| Formula | Space group | System | Theory | Remark | Result | expt. |
|---|---|---|---|---|---|---|
| MgZrPdZn | F-43m | - | OFR2 | - | mean atomic volume 17.0 Å3/atom | - |
| MgO8V3 | No. 14 | - | r2SCAN+U shifted to the HSE06 gap | - | refractive index (589 nm, 60° from c) 2.16; index of refraction at 30° to the a-axis for a wavelength of 589 nm 2.18; refractive index at 589 nm for light polarized along b 2.21 | - |
| Al2BCaFe2 | No. 123 | - | r²SCAN | - | bulk modulus B 90 GPa | - |
| CoO6PdRh2 | No. 65 | - | r2SCAN+U | - | (ρλ)_max (worst transport axis) 45.3 ×10⁻¹⁶ Ω m²; spin polarisation of the current 14 % | - |
| CTe2 | No. 205 | under 1.5 GPa | PET-OMat-S+D3(BJ) (machine-learned potential) | - | lowest zone-centre optic mode frequency (negative when imaginary) 14.46 cm^-1 | - |
| AgBr6CaCs2 | No. 123 | - | r2SCAN+rVV10 | - | mean atomic volume 33.7 Å3/atom | - |
| BiCa4Ga | No. 15 | - | r²SCAN | - | Ca–Ga nearest-neighbor distance 3.07 Å; Ca–Bi nearest-neighbor distance 3.30 Å | - |
| Ag2BaF2Se2Sr | No. 99 | - | r²SCAN | - | dimensionless Fröhlich coupling strength for electrons 1.72; Eb (electron polaron) 45 meV; polaron effective mass m*p (electron) 0.44 mₑ; dimensionless Fröhlich hole–phonon coupling constant 3.43; hole polaron stabilization energy 94 meV | - |
| BrCl3Cs2I2Sn | No. 42 | - | evGW0@r2SCAN | - | computed band gap Eg 3.90 eV | - |
| Sc2Rh2Au | P4/mbm | - | r²SCAN | - | width of the hyperbolic region 0.00 eV; mean interband ε″ (800–2500 nm) 40 | - |
| scheelite-type O4RbRe | - | - | r2SCAN+rVV10 | - | shear elastic modulus 12 GPa; tensile modulus 30 GPa | - |
| EuI2 | Pnma | - | GGA-PBEsol | - | lattice parameter a 12.06 Å; b 4.745 Å; cell length c 8.225 Å; volumetric mass density 5.727 g/cc; ⟨dNN⟩ 3.238 Å; shortest interatomic contact 3.218 Å | a = 12.267, b = 4.888, c = 8.37 Å (293 K, diffraction, on the paper's own axes); EuI2 (phase not stated): density = 5.5 g/cm³ (298 K) |
| C4H9B5La2O15 | Cc | - | r2SCAN + spin-orbit coupling | - | valence-band spin-splitting energy 5 meV; conduction-band spin splitting 9 meV | - |
| GePt6Y2 | No. 164 | - | r²SCAN | - | ratio of absorption cross-section to particle volume for a small sphere suspended in water at wavelengths of 400 to 700 nm 14 μm²/μm³; ratio of absorption cross-section to particle volume for a small sphere suspended in water at wavelengths of 700 to 1350 nm 5.0 μm²/μm³ | - |
| I5LiRbY | No. 15 | - | r2SCAN+rVV10 | - | occupation n_4p per Rb atom 6.0; occupied Rb 4p band center relative to the valence band maximum -9.74 eV; occupation n_4d per Y atom 1.7; occupation n_5p per I atom 5.5; occupied I 5p band center relative to the valence band maximum -1.12 eV | - |
| AlInN2 | No. 33 | C-on-N substitution, 4a site at x = 0.1, y = 0.15, z = 0.41, in equilibrium with the competing phases the host would decompose into | r2SCAN with HSE06 band edges | - | formation energy (EF = Eg/2) 3.92 eV | - |
| Sr4Bi2S7 | R-3m | neutral S vacancy | HSE06+D3 | - | change in net magnetic moment per vacancy 0.00 μB | - |
| Co3La3Sb | No. 11 | - | r²SCAN | - | density of states at the Fermi energy 0.66 per eV per atom | - |
| Cl8PaPbTl2 | No. 47 | - | r2SCAN+rVV10 | - | magnitude of ms(Pa) with SOC 0.85 μB | - |
| BBrC3CsF9 | No. 198 | - | r²SCAN | - | principal component of the electric field gradient at the cesium site 0.95 ×10²¹ V/m²; EFG asymmetry parameter η at the Cs site 0.00; modulus of the cesium nuclear quadrupole coupling e²Qq/h 0.079 MHz; highest zero-field quadrupole resonance frequency of the Cs nuclei 0.017 MHz; principal component of the electric field gradient at the boron site 1.86 ×10²¹ V/m²; EFG asymmetry parameter η at the B site 0.00 | - |
| NaO6RbTa2 | No. 123 | - | r²SCAN | - | ε∞ (r2SCAN) 4.90 | - |
| AlF6GaMg | No. 149 | - | r²SCAN | - | ∂Eg/∂p -58.7 meV/GPa; computed derivative of the band gap with respect to ln V 2.38 eV; computed V(∂Eg^dir/∂V) 2.17 eV; bulk modulus 40.4 GPa | - |
| HgMgTe2 | No. 115 | lattice fixed to that of CdHgTe2 | mBJ | - | computed band gap Eg 1.27 eV | - |
| CoPt3Si8 | No. 221 | - | LDA | - | computed band gap Eg 0.00 eV | - |
| C6H8NNaO5 | No. 46 | - | r2SCAN+rVV10 | has imaginary modes; without LO-TO splitting | ω_max(Γ) 3525 cm^-1 | - |
| C3Hf4N | No. 123 | (110)-oriented surface, slab thickness = 4.6 Å | r²SCAN | - | computed band gap Eg 0.00 eV | - |
| NiAs-type SbTi | - | (20-23)-oriented surface | r²SCAN | - | WF 4.24 eV | - |
| AuF5 | No. 15 | - | r2SCAN+rVV10 | - | N(EF) with SOC 0.59 per eV per atom | - |
| FMgSbSr | No. 129 | Co-on-Mg substitution | r2SCAN with HSE06 band edges | further charges may be stable | no-phonon line energy for hole trapping by the defect in charge state -1 0.95 eV; Franck–Condon shift for hole capture at charge -1 0.36 eV; mean phonon energy of the q → q + 1 hole-capture transition with q = -1 20 meV; lower bound on the HR factor for hole capture at charge -1 17.5; peak emission energy Eem for hole capture at charge -1 (if radiative) 0.59 eV | - |
| 1:2 ordered perovskite Ba3MgNb2O9(11-20)/orthorhombic KNbO3(010) | - | - | r2SCAN+rVV10 | - | ideal work of separation 2.61 J/m2; minimum interfacial distance 1.90 Å; interfacial dipole shift -0.469 eV | - |
| O6PbV2 | No. 12 | - | r2SCAN+rVV10 and r2SCAN | - | frequency of the strongest IR mode 796 cm^-1; intensity of the strongest IR band 2651 km/mol; total IR intensity 11211 km/mol; highest polar LO phonon frequency 1021 cm^-1 | - |
| GeSc6 | No. 162 | - | r²SCAN | - | volumetric mass density 3.29 g/cc; ΔE vs. competing phases 254 meV per atom; atomization energy per atom 4.10 eV/atom; density of states at the Fermi level 0.25 per eV per atom | - |